r2SCAN meta-GGA run on Al8Rh2NiCoIr2 (space group Imm2, orthorhombic) finished: N(E) within ~0.4 eV of EF = 0.383 states/eV per atom, alloy formation enthalpy from the Amm2 parent compounds IrCoRhAl4 and IrNiRhAl4 = 0.457 meV per atom
r2SCAN meta-GGA run on Ru3MoY2 (space group R-3m, rhombohedral) finished: ΔEf = -0.29 eV per atom
DFT (PBEsol) run on AuSbO2 (space group R-3m, rhombohedral) (remark: without LO-TO splitting) finished: highest Γ-point phonon frequency = 588 cm^-1
r2SCAN meta-GGA run on Tm9Fe10Ge10 (space group Immm) finished: volume per atom = 17.4 Å3/atom [measured: volume = 17.19 Å³/atom (diffraction)]
r2SCAN meta-GGA run on ordered Hf1.5Zr0.5Ag (space group P4mm, tetragonal) finished: mean Bader atomic volume of hafnium = 18.8 Å^3, mean Bader atomic volume of zirconium = 18.1 Å^3, mean Bader atomic volume of silver = 23.5 Å^3
HSEsol run on Al3Ag (space group Pmmm, orthorhombic) finished: N(E) within ~0.2 eV of EF = 0.278 states/eV per atom
r2SCAN meta-GGA run on Al3V2Ti4N3 (space group C2/c, monoclinic) finished: Ti 3d PDOS at EF (states/eV/Ti atom) = 0.56, V 3d PDOS at EF (states/eV/V atom) = 0.90, Al 3p PDOS at EF (states/eV/Al atom) = 0.090, N 2p PDOS at EF (states/eV/N atom) = 0.053
r2SCAN meta-GGA run on Mg4ScCa3 (space group P4/mmm, tetragonal) finished: unscreened free-electron (Drude) plasma energy = 4.55 eV, lowest unscreened intraband plasma energy over electric-field directions = 4.29 eV, position of the lowest plasmon resonance = 10.14 eV, plasmonic quality factor −ε1/ε2 at 633 nm = 0.59, solar absorptance at zero transmittance = 34 %, T_lum (film thickness 10 nm) = 41 %
r2SCAN meta-GGA run on benitoite (TiBaSi3O9) finished: rms thermal displacement of O atoms parallel to c at 298 K = 0.101 Å, rms vibrational amplitude of oxygen in a direction perpendicular to c at 298 K = 0.088 Å
r2SCAN with HSE06 band edges run on pyrochlore Y2Ge2O7 (space group Fd-3m), Al on Ge's site (remark: further charges may be stable) finished: ZPL (e⁻ capture at q = 0) = 4.21 eV, Franck–Condon relaxation energy on electron trapping by the 0 charge state = 1.16 eV, mean phonon energy of the q → q − 1 electron-capture transition with q = 0 = 58 meV, S (Huang–Rhys, lower bound) for e⁻ capture at q = 0 = 19.9, classical energy barrier to non-radiative electron capture by the defect in charge state 0 = 2.01 eV, peak emission energy Eem for electron capture at charge 0 (if radiative) = 3.05 eV
r2SCAN+U run on HfCoLa2O6 (space group P21/c, monoclinic) finished: shear modulus of elasticity = 65.5 GPa, Young's modulus (Y) = 173 GPa, ν = 0.32, ρ_calc = 7.65 g/cm3, K = 158 GPa, A^U = 0.17
r2SCAN+rVV10 run on a-Zr0.57Ta0.27Al0.16O2.055 (remark: a learned potential made the glass) finished: specific heat capacity in the harmonic approximation at 500 K = 0.486 J g⁻¹ K⁻¹, specific heat capacity in the harmonic approximation at 600 K = 0.504 J g⁻¹ K⁻¹
r2SCAN meta-GGA run on Ag2CuN4O12 (space group P-1, triclinic), one silver and one copper atom with their lattice sites swapped, charge: 0 finished: site-exchange energy for two neighboring atoms = 0.89 eV
r2SCAN+rVV10 run on PtSr2Ba2 (space group C2/m, monoclinic) finished: density of states at the Fermi level = 0.60 per eV per atom
r2SCAN meta-GGA run on Sr3Ca12Zn (space group P4/mmm) finished: nearest-neighbour Ca–Ca distance = 3.48 Å, Ca–Zn nearest-neighbor distance = 3.48 Å, Sr–Ca nearest-neighbor distance = 4.01 Å
r2SCAN meta-GGA run on Pd5MgP2 (space group Immm, orthorhombic) finished: volume-normalized absorption cross section of a small nanosphere in water (400–700 nm) = 24 μm²/μm³, volume-normalized absorption cross section of a small nanosphere in water (700–1350 nm) = 6.6 μm²/μm³
r2SCAN+rVV10 run on NbCoTe5 (space group Cmcm, orthorhombic) finished: ΔEf = -0.31 eV per atom
DFT (PBEsol) run on Ta2O5 (tantala) (space group C2/m, monoclinic), (100) in-plane biaxial strain of -2% finished: frequency of the lowest Γ-point optical mode (negative values denote imaginary frequencies) = 54.62 cm^-1, ⟨ε∞⟩ = 3.808, orientationally averaged refractive index in the long-wavelength limit = 1.951 [measured: unstrained Ta2O5 (phase not stated): electronic permittivity = 4.84 (from refractive index squared), refractive index = 2.28 (at 400 nm)]
HSE06 with spin-orbit coupling run on Sn2ZnBeAs4 (space group I-4, tetragonal) finished: conduction-band density of states mass md* on the n-type side = 0.27 mₑ, calculated Eg^dir − Eg = 0.00 eV
r2SCAN meta-GGA run on Ge3N4 (germanium(IV) nitride) (space group Fddd, orthorhombic) finished: net magnetization = 0.00 μB per atom
HSE06 hybrid DFT run on LiCuFeO4 (space group Imma) finished: calculated band gap Eg = 2.43 eV
r2SCAN+rVV10 run on TaSi2(10-10)/CuGaSe2(110) interface finished: minimum distance across the interface d_min = 2.25 Å, interface dipole = -0.894 eV
r2SCAN meta-GGA run on Cu2Pd6B (space group Fm-3m, cubic), (001) in-plane biaxial strain of +3% (remark: doubtful: two programs disagree under PBEsol) finished: refractive index at a wavelength of 193 nm = 1.433
r2SCAN meta-GGA run on ZrTaSn (space group I4/mmm) finished: mean Bader atomic volume of zirconium = 16.7 Å^3, mean Bader atomic volume of tantalum = 19.1 Å^3, mean Bader atomic volume of tin = 27.7 Å^3
r2SCAN+SOC run on ordered HgSe0.2S0.8 (space group P3m1, trigonal), negative charge carriers (e⁻) (remark: The undoped crystal's own electrons and holes change the coefficient by 10 μV/K or more up to 10¹⁹ per cm³ at 300 K, up to 10¹⁹ at 600 K and up to 10¹⁹ at 900 K, and the second set's often at heavier doping and lower temperature too. Those values hang on the gap, and on giving electrons and holes the same relaxation time. r2SCAN can close a real gap) finished: Seebeck coefficient at 600 K and a carrier concentration of 1e+18 cm⁻³ = -90 uV/K, Seebeck coefficient at 600 K and a carrier concentration of 1e+19 cm⁻³ = -96 uV/K, Seebeck coefficient at 600 K and a carrier concentration of 1e+20 cm⁻³ = -42 uV/K
r2SCAN meta-GGA run on CoHf3Ge3 (space group C2/m, monoclinic) finished: density of states at the Fermi level = 0.39 per eV per atom
MACE-MPA-0 (machine-learned potential) run on Fe2RuCuSr2Si4 (space group C222, orthorhombic) finished: frequency of the lowest Γ-point optical mode (negative values denote imaginary frequencies) = 92.90 cm^-1
rev-vdW-DF2 run on MgBa2S2BrCl (space group I4mm, tetragonal) (remark: doubtful: the cell isn't fully relaxed) finished: volume per atom = 29.2 Å3/atom
r2SCAN meta-GGA run on AgCu8Sc3 (space group P3m1, trigonal) finished: Vzz at the Ag nucleus = 1.51 ×10²¹ V/m², silver electric field gradient (EFG) asymmetry parameter = 0.00
r2SCAN+rVV10 run on AuK3Cl6 (space group P21/c, monoclinic) finished: Au–Cl nearest-neighbor distance = 2.31 Å, K–Cl nearest-neighbor distance = 3.07 Å
PET-OMAD-S (machine-learned potential) run on Cs2Cd2SbBi (space group P4mm, tetragonal) finished: bulk modulus B = 17 GPa
DFT-LDA run on Al3Pu (space group R-3m, rhombohedral) (remark: not the ground state) finished: N(E) within ~0.4 eV of EF = 1.717 states/eV per atom, spin polarization near the Fermi level = 72.39 %, largest atomic spin magnetic moment = 4.767 μ_B